First-principles data

Q: What does r²SCAN give for W2Li2O7 (P-1, #2)?
A: The calculated energy gap is 4.06 eV.
As measured, it has an optical gap of 4.03 eV (powder, absorption onset in UV-Vis diffuse reflectance).

Task: estimate the HSE result for KGe2V3O9 (P6_3/mmc, #194).
Answer: calculated energy gap 3.02 eV

Q: What does r²SCAN give for Ir3CeSi2 (Imma, #74)?
A: The calculated energy gap is 0.00 eV.

Task: estimate the HSE result for TiCa2O4 (Fd-3m, #227).
Answer: calculated energy gap 5.69 eV

Q: What does HSE give for CrO3 (P2_1/c, #14)?
A: The calculated energy gap is 3.14 eV.
In the lab, CrO3 (Ama2) shows a band gap of 2.0 eV.

Q: What does r²SCAN give for GaMgS2Cl (P-3m1, #164)?
A: The calculated energy gap is 2.07 eV.

Q: What does G0W0 from r²SCAN, plus r²SCAN's shift by spin-orbit coupling give for chalcopyrite CdSiAs2 (I-42d, #122) (on the r2SCAN structure)?
A: The calculated energy gap is 1.45 eV.
Experiment gives it a band gap of 1.55 eV (chalcopyrite, at Γ).

Task: estimate the HSE result for InRhLa4Ge4 (C2/m, #12).
Answer: calculated energy gap 0.00 eV

Q: What does HSE06+D3(BJ) give for CH3N3O2Se (P-1, #2)?
A: The calculated energy gap is 4.94 eV.

Q: What does r²SCAN give for Ga12BaO19 (P6_3mc, #186)?
A: The calculated energy gap is 3.00 eV.

Q: What does HSE give for U2RbKO6 (Fm-3m, #225) (+1% uniaxial strain along [111])?
A: The calculated energy gap is 3.40 eV.

Task: estimate the r²SCAN result for V2TaP (Cmcm, #63).
Answer: calculated energy gap 0.00 eV

Task: estimate the r²SCAN result for Zn9Cu4Sc11 (Cmmm, #65).
Answer: calculated energy gap 0.00 eV

Task: estimate the HSE result for LuP2O2N3 (P21/c).
Answer: calculated energy gap 4.83 eV

Task: estimate the HSE result for Cr2AlTiN4 (Pmm2, #25) (at 4.5 GPa).
Answer: calculated energy gap 0.00 eV

Task: estimate the HSE result for Mg4TaNb3N8 (R-3m).
Answer: calculated energy gap 0.00 eV